First-principles data

| crystal | space group | method | remark | result | lab value |
|---|---|---|---|---|---|
| Ni₂(SO₄)₃ | #148 | r2SCAN+U | - | calculated least direct gap 0.45 eV | - |
| Rb2Sb2Te5 | P-1 | hybrid DFT (HSE06) | - | calculated least direct gap 1.03 eV | - |
| C₁₂H₁₆Cl₂CuN₄O₈ | #2 | hybrid DFT (HSE06) | - | calculated least direct gap 4.36 eV | - |
| BaMg₂O₃ | #71 | DFT (r2SCAN) | - | calculated least direct gap 4.03 eV | - |
| Ba4RhSbO8 | Cmmm | hybrid DFT (HSE06) | - | calculated least direct gap 2.15 eV; calculated band gap with spin-orbit coupling 1.84 eV; calculated least direct gap with spin-orbit coupling 2.11 eV | - |
| WS₂ | #187 | hybrid DFT (HSE06) | - | calculated least direct gap 2.27 eV; calculated band gap with spin-orbit coupling 1.59 eV; calculated least direct gap with spin-orbit coupling 2.02 eV | WS2 (P-6m2): optical gap 1.97 eV (film, 1 layer, optical absorption edge); WS2 (P63/mmc): smallest direct gap 2.0 eV (300 K, A exciton transition energy, exciton binding not added) |
| alpha-MnMoO₄ | #12 | r2SCAN+D4 | - | calculated least direct gap 1.88 eV | - |
| PbVO3Cl | Pnma | HSE06+D3 | - | calculated least direct gap 3.39 eV | band gap 2.25 eV (powder, diffuse reflectance) |
| YbCoB₅O₁₀ | #14 | r2SCAN+U | - | calculated least direct gap 0.46 eV; calculated band gap with spin-orbit coupling 0.50 eV | - |
| TaO2 | I41/a | hybrid DFT (HSE06) | - | calculated least direct gap 1.41 eV; calculated band gap with spin-orbit coupling 1.07 eV; calculated least direct gap with spin-orbit coupling 1.35 eV | TaO2 (P42/mnm): band gap 0.3 eV (film, spectroscopic ellipsometry) |
| K₃LaNd₂Te₆ | #12 | hybrid DFT (HSE06) | 4f levels left out | calculated least direct gap 2.48 eV; calculated band gap with spin-orbit coupling 1.70 eV; calculated least direct gap with spin-orbit coupling 2.36 eV | - |
| C₈H₁₁NO₇ | #2 | hybrid DFT (HSE06) | - | calculated least direct gap 2.70 eV; calculated band gap with spin-orbit coupling 2.70 eV | - |
| C₆H₉ClN₂ | #2 | hybrid DFT (HSE06) | - | calculated least direct gap 5.05 eV; calculated band gap with spin-orbit coupling 4.84 eV | - |
| BaAg₂GeSe₂S₂ | #5 | hybrid DFT (HSE06) | - | calculated least direct gap 1.32 eV; calculated band gap with spin-orbit coupling 1.27 eV | - |
| ZnF₂ | #164 | HSE06+D3 | - | calculated least direct gap 6.63 eV; density 4.67 g/cm³; energy above competing phases 103 meV/atom | ZnF2 (P42/mnm): band gap 7.0 eV; ZnF2 (phase not stated): density 4.95 g/cm³ (tetragonal) |
| Ca₃MgO₄ | #123 | hybrid DFT (HSE06) | - | calculated least direct gap 5.51 eV; calculated band gap with spin-orbit coupling 5.49 eV | - |